First-principles data

* triclinic Al2MgSi6O16 in P1: DFT (r2SCAN) cell volume per atom 14.8 Å^3/atom
* D1a Ni4W: DFT (r2SCAN) cell volume per atom 11.4 Å^3/atom; vs observed: volume = 11.67 Å³/atom (diffraction)
* tetragonal Al2Ba4NaB8O18Br3 in P4_2nm: DFT (r2SCAN) cell volume per atom 14.3 Å^3/atom; vs observed: volume = 13.98 Å³/atom (296 K, diffraction)
* rhombohedral MnSnF6 (manganese tin fluoride) in R-3: r2SCAN+U cell volume per atom 14.5 Å^3/atom; vs observed: volume = 14.93 Å³/atom (diffraction)
* monoclinic BeZnPb2As4 (beryllium zinc lead arsenide) in C2: DFT-PBEsol cell volume per atom 24.6 Å^3/atom
* triclinic In27As26N in P1: hybrid DFT (HSE06) cell volume per atom 27.8 Å^3/atom
* rhombohedral ordered ZnS0.25Te0.75 in R3m: HSEsol cell volume per atom 25.7 Å^3/atom
* PtGe4 in P4/nbm: DFT (r2SCAN) cell volume per atom 17.9 Å^3/atom
* rhombohedral CSe2 in R-3c: MACE-MPA-0+D3(BJ) (machine-learned potential) cell volume per atom 28.6 Å^3/atom
* orthorhombic RbNbTe3 (rubidium niobium telluride) in Cmc2_1: DFT-PBEsol cell volume per atom 32.8 Å^3/atom
* triclinic Zr3O7 (zirconium oxide) in P-1: r2SCAN+rVV10 cell volume per atom 12.1 Å^3/atom
* orthorhombic AlB4N5 in Imm2: DFT-PBEsol cell volume per atom 6.7 Å^3/atom
* tetragonal PbPdF4 (lead palladium fluoride) in I4/mcm: DFT (r2SCAN) cell volume per atom 15.6 Å^3/atom
* hexagonal NbRuSi (niobium ruthenium silicide) in P-6m2: DFT-PBEsol cell volume per atom 14.6 Å^3/atom
* beta-Nb2N: DFT (r2SCAN) cell volume per atom 13.5 Å^3/atom
* tetragonal Ba4AuO (barium gold oxide) in I4_1/a: DFT (r2SCAN) cell volume per atom 40.2 Å^3/atom